| crystal | space group | case | method | result | measured |
|---|---|---|---|---|---|
| InGaSSe | R3m, rhombohedral | 2D slab, 3L | PET-OMat-S+D3(BJ) (machine-learned potential) | cleavage energy 0.30 J/m2 | - |
| α-GeTe | R3m | -1.2% biaxial strain in the (0001) plane | PBEsol | transverse speed of sound in a polycrystal 2.351 km/s; elastic Debye temperature 261.3 K | unstrained GeTe (R3m): transverse speed of sound = 1.8 km/s (polycrystal, resonant ultrasound spectroscopy), Debye temperature = 166 K (calorimetric, from liquid-helium-range heat capacity) |
| SnTe2 | P-3m1, trigonal | - | r2SCAN | volume 34.4 Å³/atom | - |
| Cs2CuAs | Cmcm, orthorhombic | - | r2SCAN | density 4.80 g/cm³; energy above competing phases -28 meV/atom; cohesive energy 2.46 eV/atom | - |
| Lu6(BO3)4(CO3)2(C2O4) | P2_1/c, monoclinic | - | r2SCAN | static dielectric constant 9.3 | - |
| W2Re4B3 | Ibam, orthorhombic | - | r2SCAN | density 18.01 g/cm³; cohesive energy 7.43 eV/atom; states at Fermi level 0.424 per eV per atom | - |
| vacancy-ordered double perovskite Tl2ZrCl6 | - | - | r²SCAN+rVV10 | computed band gap 3.81 eV | - |
| TiVP2 | Pnnm, orthorhombic | - | r2SCAN | formation energy -1.07 eV/atom | - |
| BaPt2 | Fd-3m, cubic | - | PBE | density 13.49 g/cm³; energy above competing phases -117 meV/atom; cohesive energy 5.09 eV/atom; states at Fermi level 0.56 per eV per atom | - |
| AcSbTe3Se | P4mm | - | r²SCAN+rVV10 | density 7.23 g/cm³; cohesive energy 3.78 eV/atom; states at Fermi level 0.227 per eV per atom | - |
| AlBS3 | Cc, monoclinic | - | HSE06 | computed band gap 3.15 eV | - |
| Li5Mo3Ir7 | P3m1, trigonal | - | PBE | formation energy -0.16 eV/atom | - |